{"compound": "ZnGa2S4 (zinc gallium sulfide)", "space_group": "P-42m, #111", "method": "r²SCAN", "atomic volume [Å^3/atom]": 21}
{"compound": "cubic diamond (carbon)", "system": "+1% equibiaxial strain in (001)", "lab value": "unstrained C (Fd-3m): thermal conductivity = 2200 W/(m K) (300 K); unstrained C (diamond, Fd-3m): thermal conductivity = 2000 W/(m K) (293 K)", "method": "PBEsol", "softest optical mode frequency at q = 0 (negative if unstable) [1/cm]": 1281, "average κ_L at 300 K [W/mK]": 2172, "lattice thermal conductivity κ_⊥ (normal to c) at 300 K [W/mK]": 2168, "c-axis lattice thermal conductivity at 300 K [W/mK]": 2181, "isotropic average of the lattice thermal conductivity tensor at 300 K in the absence of isotopic disorder [W/mK]": 3033}
{"compound": "BaAlSiH", "space_group": "P3m1, #156", "system": "uniaxial strain ε = -0.8% along [0001]", "method": "GW (G0W0@PBE)", "theoretical smallest valence-to-conduction band gap at the same k-point [eV]": 1.627}
{"compound": "3R-niobium(IV) sulfide", "system": "atomically thin sheet, 1 ML", "method": "r²SCAN+D3(BJ)", "energy of cleavage [J/m^2]": 0.4}
{"compound": "Ba3Ir4Pb4", "space_group": "I-43m, #217", "method": "PBEsol", "theoretical bandgap [eV]": 0.0}
{"compound": "ordered Hf0.5Ti0.5O2", "space_group": "Pmn21, #31", "system": "uniaxial strain ε = -3% along [010]", "lab value": "unstrained Hf0.5Ti0.5O2 (Pbcn): density = 7.21 g/cm³", "method": "PBEsol", "cell parameter a [Å]": 3.840, "unit-cell parameter b [Å]": 6.021, "c-axis length [Å]": 9.440, "D_calc [g cm⁻³]": 4.417, "average nearest-neighbor distance [Å]": 1.877, "smallest first-neighbour distance of hafnium [Å]": 1.924}
{"compound": "ScHfFe4", "space_group": "F-43m, #216", "method": "r²SCAN", "largest site-resolved magnetic moment [μB]": 2.48, "μ_0M_s [T]": 0.94, "absolute value of the spin polarization at E_F [%]": 1}
{"compound": "Hg2B2O5", "space_group": "C2/c, #15", "method": "r²SCAN+rVV10", "D_calc [g cm⁻³]": 6.59, "E_coh [eV per atom]": 4.74}
{"compound": "Rb3Lu2(AsO4)3", "space_group": "C2, #5", "method": "r²SCAN", "atomic volume [Å^3/atom]": 15}
{"compound": "Pu2O2S (plutonium(III) oxysulfide)", "space_group": "P-3m1, #164", "lab value": "density = 9.95 g/cm³ (X-ray)", "method": "r²SCAN", "D_calc [g cm⁻³]": 10.17, "E_coh [eV per atom]": 6.14}
{"compound": "KCoIO6", "space_group": "Imma", "method": "r²SCAN+U", "D_calc [g cm⁻³]": 4.55, "E_hull (compound itself excluded from the hull) [meV atom⁻¹]": 117}
{"compound": "Y2SiO4(CN2)", "space_group": "P-1, #2", "method": "r²SCAN+rVV10", "ε_s": 12}